First-principles data

Ca2CrSbO6 (P21/c), at 600 K by r2SCAN+U → a-axis lattice thermal conductivity 4.0 W/(m K), LTC along the b-axis 3.9 W/(m K), κ_lat (c axis) 4.1 W/(m K)
orthorhombic Na3VOS3 (Cmc21, no. 36), T/K = 300 by r²SCAN → lattice thermal conductivity 1.4 W/(m K), isotopically pure lattice thermal conductivity 1.4 W/(m K), phonon thermal conductivity for a grain size of 100 nm 1.1 W/(m K), lattice thermal diffusivity αL 0.79 mm²/s, CV per unit volume 1.73 MJ/(m³ K)
BaLa2ZnS5 (I4/mcm), at 600 K by r²SCAN → lattice thermal conductivity 0.81 W/(m K), isotopically pure lattice thermal conductivity 0.81 W/(m K), phonon thermal conductivity for a grain size of 100 nm 0.73 W/(m K), lattice thermal diffusivity αL 0.48 mm²/s, CV per unit volume 1.67 MJ/(m³ K), heat-capacity-weighted relative anharmonic linewidth (% of phonon frequency) 7.9
Ca5Sn2P6 (Pbam), at 300 K by r²SCAN → lattice thermal conductivity 2.2 W/(m K), isotopically pure lattice thermal conductivity 2.2 W/(m K), phonon thermal conductivity for a grain size of 100 nm 1.7 W/(m K), lattice thermal diffusivity αL 1.4 mm²/s, CV per unit volume 1.60 MJ/(m³ K), heat-capacity-weighted relative anharmonic linewidth (% of phonon frequency) 2.2
rhombohedral Ca3MoO6 (R-3, no. 148), T/K = 600 by r²SCAN → a-axis lattice thermal conductivity 3.5 W/(m K), LTC along the b-axis 3.5 W/(m K), κ_lat (c axis) 3.1 W/(m K)
BaTa2O6 (P-31m), at 300 K by r²SCAN → a-axis lattice thermal conductivity 4.0 W/(m K), LTC along the b-axis 4.0 W/(m K), κ_lat (c axis) 1.9 W/(m K)
α-LiGaO2 (R-3m), at 300 K by r²SCAN → lattice thermal conductivity 11 W/(m K), isotopically pure lattice thermal conductivity 11 W/(m K), phonon thermal conductivity for a grain size of 100 nm 8.1 W/(m K), lattice thermal diffusivity αL 3.0 mm²/s, CV per unit volume 3.59 MJ/(m³ K), heat-capacity-weighted relative anharmonic linewidth (% of phonon frequency) 3.5; vs lab value: LiGaO2 (Pna21): thermal conductivity 17 W/(m K) (single crystal, 295 K, 3-omega)
orthorhombic Fe3Al2Si4 (Cmcm, no. 63), T/K = 600 by r²SCAN → lattice thermal conductivity 4.2 W/(m K), isotopically pure lattice thermal conductivity 4.2 W/(m K), phonon thermal conductivity for a grain size of 100 nm 3.6 W/(m K), lattice thermal diffusivity αL 1.3 mm²/s, CV per unit volume 3.24 MJ/(m³ K), heat-capacity-weighted relative anharmonic linewidth (% of phonon frequency) 2.1
tetragonal AgCd2AlO4 (I-42m, no. 121), T/K = 300 by r²SCAN → lattice thermal conductivity 1.2 W/(m K), isotopically pure lattice thermal conductivity 1.2 W/(m K), phonon thermal conductivity for a grain size of 100 nm 1.1 W/(m K), lattice thermal diffusivity αL 0.50 mm²/s, CV per unit volume 2.31 MJ/(m³ K), heat-capacity-weighted relative anharmonic linewidth (% of phonon frequency) 7.8
2H-CuScO2 (P63/mmc, no. 194), T/K = 600 by r²SCAN → lattice thermal conductivity 11 W/(m K), isotopically pure lattice thermal conductivity 11 W/(m K), phonon thermal conductivity for a grain size of 100 nm 7.2 W/(m K), lattice thermal diffusivity αL 3.5 mm²/s, CV per unit volume 3.04 MJ/(m³ K), heat-capacity-weighted relative anharmonic linewidth (% of phonon frequency) 3.5
trigonal Sr2Zn2O2TeS (P3m1, no. 156), T/K = 300 by r²SCAN → a-axis lattice thermal conductivity 4.0 W/(m K), LTC along the b-axis 4.0 W/(m K), κ_lat (c axis) 2.0 W/(m K)
orthorhombic Mg2CrN3 (Cmc21, no. 36), T/K = 600 by r²SCAN → lattice thermal conductivity 12 W/(m K), isotopically pure lattice thermal conductivity 12 W/(m K), phonon thermal conductivity for a grain size of 100 nm 8.3 W/(m K), lattice thermal diffusivity αL 3.7 mm²/s, CV per unit volume 3.21 MJ/(m³ K), heat-capacity-weighted relative anharmonic linewidth (% of phonon frequency) 2.6
LiPdAlF6 (P-31c), at 300 K by r²SCAN → a-axis lattice thermal conductivity 6.4 W/(m K), LTC along the b-axis 6.4 W/(m K), κ_lat (c axis) 6.3 W/(m K)
monoclinic BaW2O6 (C2/m, no. 12), T/K = 600 by r2SCAN+U → lattice thermal conductivity 1.9 W/(m K), isotopically pure lattice thermal conductivity 1.9 W/(m K), phonon thermal conductivity for a grain size of 100 nm 1.7 W/(m K), lattice thermal diffusivity αL 0.78 mm²/s, CV per unit volume 2.45 MJ/(m³ K), heat-capacity-weighted relative anharmonic linewidth (% of phonon frequency) 5.3
orthorhombic Ba2MgZrS5 (Cmc21, no. 36), T/K = 300 by r2SCAN+rVV10 → a-axis lattice thermal conductivity 2.5 W/(m K), LTC along the b-axis 1.0 W/(m K), κ_lat (c axis) 1.1 W/(m K)
AuOF (R-3), at 300 K by r²SCAN → lattice thermal conductivity 3.0 W/(m K), isotopically pure lattice thermal conductivity 3.0 W/(m K), phonon thermal conductivity for a grain size of 100 nm 1.8 W/(m K), lattice thermal diffusivity αL 1.6 mm²/s, CV per unit volume 1.82 MJ/(m³ K), heat-capacity-weighted relative anharmonic linewidth (% of phonon frequency) 1.9
tetragonal BaSrMg2Si2 (P4mm, no. 99), T/K = 600 by r²SCAN (remark: metallic, and in good metals electrons carry most of the heat; the lattice part leaves out scattering by electrons, so may be too high) → a-axis lattice thermal conductivity 2.0 W/(m K), LTC along the b-axis 2.0 W/(m K), κ_lat (c axis) 1.2 W/(m K)
orthorhombic Gd2Si2O7 (Pnma, no. 62), T/K = 300 by r²SCAN → a-axis lattice thermal conductivity 4.1 W/(m K), LTC along the b-axis 5.5 W/(m K), κ_lat (c axis) 4.7 W/(m K)
rhombohedral RbLuSe2 (R-3m, no. 166), T/K = 300 by r2SCAN+rVV10 → lattice thermal conductivity 3.4 W/(m K), isotopically pure lattice thermal conductivity 3.5 W/(m K), phonon thermal conductivity for a grain size of 100 nm 2.6 W/(m K), lattice thermal diffusivity αL 2.5 mm²/s, CV per unit volume 1.39 MJ/(m³ K), heat-capacity-weighted relative anharmonic linewidth (% of phonon frequency) 1.2
monoclinic Li2CoSnS4 (Pc, no. 7), T/K = 300 by r²SCAN → a-axis lattice thermal conductivity 9.2 W/(m K), LTC along the b-axis 8.2 W/(m K), κ_lat (c axis) 8.1 W/(m K)
Heusler Fe2VAl, T/K = 300 by r²SCAN → lattice thermal conductivity 90 W/(m K), isotopically pure lattice thermal conductivity 97 W/(m K), phonon thermal conductivity for a grain size of 100 nm 48 W/(m K), lattice thermal diffusivity αL 29 mm²/s, CV per unit volume 3.10 MJ/(m³ K), heat-capacity-weighted relative anharmonic linewidth (% of phonon frequency) 0.16; vs lab value: thermal conductivity 27 W/(m K) (298 K)
NiZr2S4 (Cm), at 300 K by r²SCAN → a-axis lattice thermal conductivity 7.7 W/(m K), LTC along the b-axis 13 W/(m K), κ_lat (c axis) 10 W/(m K)
monoclinic AuCrS4 (P2/m, no. 10), T/K = 600 by r²SCAN → lattice thermal conductivity 11 W/(m K), isotopically pure lattice thermal conductivity 11 W/(m K), phonon thermal conductivity for a grain size of 100 nm 7.2 W/(m K), lattice thermal diffusivity αL 5.1 mm²/s, CV per unit volume 2.05 MJ/(m³ K), heat-capacity-weighted relative anharmonic linewidth (% of phonon frequency) 1.7
rhombohedral Ni2FeSbO6 (R3, no. 146), T/K = 600 by r2SCAN+U → a-axis lattice thermal conductivity 6.2 W/(m K), LTC along the b-axis 6.2 W/(m K), κ_lat (c axis) 6.4 W/(m K)
orthorhombic Na2Mo2O7 (Cmce, no. 64), T/K = 300 by r²SCAN → a-axis lattice thermal conductivity 2.5 W/(m K), LTC along the b-axis 1.2 W/(m K), κ_lat (c axis) 1.2 W/(m K)
rhombohedral GaTe (R3m, no. 160), T/K = 300 by r2SCAN+rVV10 → a-axis lattice thermal conductivity 17 W/(m K), LTC along the b-axis 17 W/(m K), κ_lat (c axis) 1.5 W/(m K); vs lab value: GaTe (C2/m): thermal conductivity 8 W/(m K) (single crystal, 300 K, laser flash)
trigonal ZnSnTeO6 (P321, no. 150), T/K = 600 by r²SCAN → lattice thermal conductivity 2.8 W/(m K), isotopically pure lattice thermal conductivity 2.9 W/(m K), phonon thermal conductivity for a grain size of 100 nm 2.3 W/(m K), lattice thermal diffusivity αL 0.86 mm²/s, CV per unit volume 3.28 MJ/(m³ K), heat-capacity-weighted relative anharmonic linewidth (% of phonon frequency) 3.3
tetragonal Ca2PtN2 (I4/mmm, no. 139), T/K = 600 by r²SCAN → a-axis lattice thermal conductivity 4.1 W/(m K), LTC along the b-axis 4.1 W/(m K), κ_lat (c axis) 5.5 W/(m K)
orthorhombic PrV2O6(IO3) (Pbcm, no. 57), T/K = 600 by r²SCAN → lattice thermal conductivity 1.3 W/(m K), isotopically pure lattice thermal conductivity 1.3 W/(m K), phonon thermal conductivity for a grain size of 100 nm 1.3 W/(m K), lattice thermal diffusivity αL 0.50 mm²/s, CV per unit volume 2.63 MJ/(m³ K), heat-capacity-weighted relative anharmonic linewidth (% of phonon frequency) 6.7
monoclinic ZrCl3 (C2/m, no. 12), T/K = 300 by r2SCAN+rVV10 → a-axis lattice thermal conductivity 2.6 W/(m K), LTC along the b-axis 3.2 W/(m K), κ_lat (c axis) 0.83 W/(m K)
BaSrRhO3 (C2/m), at 300 K by r²SCAN (remark: metallic, and in good metals electrons carry most of the heat; the lattice part leaves out scattering by electrons, so may be too high) → a-axis lattice thermal conductivity 4.6 W/(m K), LTC along the b-axis 7.1 W/(m K), κ_lat (c axis) 3.8 W/(m K)
Ca6Sn2NF (Fm-3m), at 300 K by r²SCAN → lattice thermal conductivity 3.4 W/(m K), isotopically pure lattice thermal conductivity 3.5 W/(m K), phonon thermal conductivity for a grain size of 100 nm 2.8 W/(m K), lattice thermal diffusivity αL 2.1 mm²/s, CV per unit volume 1.63 MJ/(m³ K), heat-capacity-weighted relative anharmonic linewidth (% of phonon frequency) 2.5